## γ-Ge3N4 (Fd-3m)
r²SCAN results
volume: 9.9 Å³ per atom

## TlAgMnBr₄ (P2₁/m)
r2SCAN+U+rVV10 results
volume: 29.6 Å³ per atom

## KLaBaF₆ (P3)
PBEsol results
volume: 16.1 Å³ per atom

## K₃Lu₃Se₄S₂ (C2/m)
HSE06 results
volume: 27.5 Å³ per atom

## TiP₂O₆F₂ (P3̄m1), ε_biax = +0.75% in the (0001) plane
optB88-vdW results
remark: doubtful: it relaxed to a cell whose proportions differ from the given one's by over 8%
volume: 12.2 Å³ per atom

## Fe(OH)Cl (P21/c)
r2SCAN+U+rVV10 results
volume: 13.8 Å³ per atom

## Zr₃Ti₂Au₃ (P6₃/mcm)
r²SCAN results
volume: 19.3 Å³ per atom

## ilmenite NaSbO3 (R-3)
r²SCAN results
volume: 12.9 Å³ per atom
experimental value: volume 12.92 Å³/atom (diffraction)

## Ag₂AlGaO₄ (P6̄m2), (2,2) superlattice
r²SCAN results
volume: 11.5 Å³ per atom

## CaAm₂(BO₃)₂ (C2/m)
r²SCAN results
volume: 12.6 Å³ per atom

## θ-CuAl2 (I4/mcm)
PBE results
volume: 14.9 Å³ per atom
experimental value: volume 14.96 Å³/atom (diffraction)

## K₂CdSnS₄ (I4̄), under 2 GPa pressure
PBEsol results
volume: 25.9 Å³ per atom

## YBeSi₂ (Cmcm)
r2SCAN+rVV10 results
volume: 16.0 Å³ per atom

## Se2O (C2)
MACE-MPA-0+D3(BJ) (machine-learned potential) results
volume: 24.1 Å³ per atom

## WMoTe₂Se₂ (P3m1)
r2SCAN+rVV10 results
volume: 23.0 Å³ per atom

## C₁₂H₉BrClN₃O₃ (Cc)
r2SCAN+rVV10 results
volume: 10.7 Å³ per atom

## HfSeH₂ (R3m), ε_biax = -0.75% in the (0001) plane
vdW-DF3-opt1 results
volume: 11.7 Å³ per atom

## ilmenite magnesium titanium trioxide, -1.2% axial strain in the [11̄00] direction
CHGNet 0.3.0 (machine-learned potential) results
volume: 10.5 Å³ per atom
experimental value: unstrained MgTiO3 (R-3): volume 10.26 Å³/atom (diffraction)

## CdZn₃S₃Te (Cm), -1.5% axial strain in the [100] direction
WC results
volume: 22.9 Å³ per atom

## CaMg2As2 (P-3m1)
HSE06 results
volume: 23.3 Å³ per atom
experimental value: volume 23.26 Å³/atom (diffraction)

## Rb₃Sc₂UTe₆ (C2/m)
r2SCAN+rVV10 results
volume: 35.5 Å³ per atom

## TlCdTeBr (P3m1)
r2SCAN+rVV10 results
volume: 35.6 Å³ per atom

## PNO (I2₁2₁2₁)
HSE06 results
volume: 12.7 Å³ per atom

## Ag2HgO2 (C2/m)
r2SCAN+rVV10 results
volume: 17.1 Å³ per atom
experimental value: Ag2HgO2 (P43212): volume 16.05 Å³/atom (diffraction)